Simulation summary

| crystal | symmetry | case | measured | functional | remark | result |
|---|---|---|---|---|---|---|
| BiPd₅Mg₆ | Immm | - | - | r2SCAN meta-GGA | - | real part of the dielectric constant at a wavelength of 633 nm -13; optical dielectric constant (imaginary part, 633 nm) 15 |
| indium oxybromide | Pmmn | at T = 300 K | - | r²SCAN+rVV10 | - | ω at 50% κph accumulation 54 cm-1; ω at 90% κph accumulation 238 cm-1 |
| zinc aluminum selenide | I4̄ | Seᵢ, at the defect's most favorable μ limit | - | r²SCAN with HSE06 band edges | - | formation energy with the Fermi level at midgap 2.20 eV |
| TiFeLaCaO₆ | Pc | - | - | r²SCAN+U | - | total magnetic moment per atom 0.0 Bohr magnetons per atom |
| Ca₅Si₂N₆ | C2/m | Tm_{Ca}, Wyckoff 4i, x = 0.09, y = 0, z = 0.71, growth conditions giving the defect its lowest formation energy | - | r²SCAN with HSE06 band edges | further charges may be stable | formation energy with the Fermi level at midgap 0.36 eV |
| InAlRaTe₄ | I222 | under uniaxial strain of +2.4% in the [100] direction, other dimensions fixed | - | PET-MAD-S 1.6 (machine-learned potential) | - | frequency of the lowest Γ-point optical mode (negative values denote imaginary frequencies) 22.51 cm-1 |
| In₂SiS₃ | P1̄ | - | - | HSE06 with spin–orbit coupling | - | undoped Seebeck coefficient at 600 K in the density-of-states scattering model 347 uV/K; undoped Seebeck coefficient at 900 K in the density-of-states scattering model 293 uV/K |
| Nb₆C₅O | C2/m | - | - | r2SCAN meta-GGA | - | average volume of niobium atoms by Bader partitioning 11.1 Å³; average volume of carbon atoms by Bader partitioning 11.6 Å³; average volume of oxygen atoms by Bader partitioning 11.3 Å³ |
| CrMnSe₂ | C2/m | - | - | r2SCAN meta-GGA | - | E_form -0.8 eV atom⁻¹ |
| PuU₄O₁₀ | R3̄m | - | - | r²SCAN+U | - | V/N 14 Å^3/atom |
| Cs2Na2Tl2BiSb | Pm | - | - | PET-MAD-S 1.6 (machine-learned potential) | - | V/N 40 Å^3/atom |
| potassium pentaselenide | C2/m | - | - | DFT-LDA | - | calculated minimum direct band gap 1.031 eV |
| β-silicon nitride | - | Sn_{Si} | - | HSE06 hybrid DFT | further charges may be stable | (0/-2) thermodynamic transition level above the valence band edge 4.33 eV; (0/-2) thermodynamic transition level below the conduction band edge 1.44 eV |
| ordered InBr₀.₂Cl₀.₈ | I4/m | - | - | r²SCAN+rVV10 | - | Cl quadrupolar coupling magnitude 4.32 MHz; highest ν_NQR(Cl) 2.42 MHz |
| AgLaSrTe₃ (0 0 1) | Cmcm | a half-occupied layer of SrAgTe termination above Te, from the bulk band edges | - | r²SCAN+rVV10 | - | VBM depth below vacuum 5.1 eV |
| Al₄AuPdCa₂ | Amm2 | - | - | r2SCAN meta-GGA | - | R at λ = 450 nm 54 %; R at λ = 550 nm 48 %; R at λ = 633 nm 50 %; R at λ = 650 nm 50 % |
| M'-YTaO4 | P2/c | - | optical gap 5.1 eV (at an unstated temperature, from absorption and luminescence, on a powder) | PBE0 | - | calculated band-gap energy 6.5 eV |
| BiSiF₇ | P2₁ | - | - | r2SCAN meta-GGA | - | average volume of bismuth atoms by Bader partitioning 16.1 Å³; average volume of silicon atoms by Bader partitioning 2.3 Å³; average volume of fluorine atoms by Bader partitioning 13.8 Å³ |
| Bi2Ti2O7 | P41212 | (112) surface | - | r2SCAN meta-GGA | - | specific surface energy 0.8 J m-2 |
| Sn₂Ba₆NF (1 1 1) | Fm3̄m | a half-occupied layer of F termination above Ba₃Sn | - | r²SCAN+rVV10 | - | workfunction 2.4 eV |
| CsRb2Pa3S8 | Cm | - | - | r²SCAN+rVV10 | - | E_form -1.7 eV atom⁻¹ |
| YbLiSb | Pnma | holes in the valence band | - | r²SCAN with spin–orbit coupling | The undoped crystal's own electrons and holes change the coefficient by 10 μV/K or more up to 10²¹ per cm³ at 300 K, up to 10²¹ at 600 K and up to 10²¹ at 900 K, and the second set's often at heavier doping and lower temperature too. Those values, of which some even have their sign reversed, hang on the overlap, and on giving electrons and holes the same relaxation time. r2SCAN can close a real gap; The holes are so heavy that they may hop rather than move in bands, which the calculation assumes | S (600 K, doping 1e+18 cm⁻³) -78 uV/K; S (600 K, doping 1e+19 cm⁻³) -78 uV/K; S (600 K, doping 1e+20 cm⁻³) -79 uV/K; S (600 K, doping 1e+21 cm⁻³) -86 uV/K |
| Pd₃Se₄ | C2/m | - | - | r2SCAN meta-GGA | - | elastic stiffness C11 96.4 GPa; elastic stiffness C12 61.9 GPa; elastic stiffness C13 58.8 GPa; elastic stiffness C22 127 GPa; elastic stiffness C23 73.7 GPa; elastic stiffness C33 129 GPa |
| MgCaTl₂Br₆ | R3̄ | - | - | r²SCAN shifted to the HSE06 gap with spin–orbit coupling | - | direct-transition absorption onset at α = 1 × 10⁴ cm⁻¹ 4.39 eV; calculated onset–gap separation (E_onset − E_gap) 0.04 eV; direct-transition absorption onset at α = 10 × 10⁴ cm⁻¹ 4.57 eV; α_direct at λ = 589 nm 0.00 per μm; ideal solar cell efficiency η (thickness L = 0.5 μm, direct absorption) 0.0 % |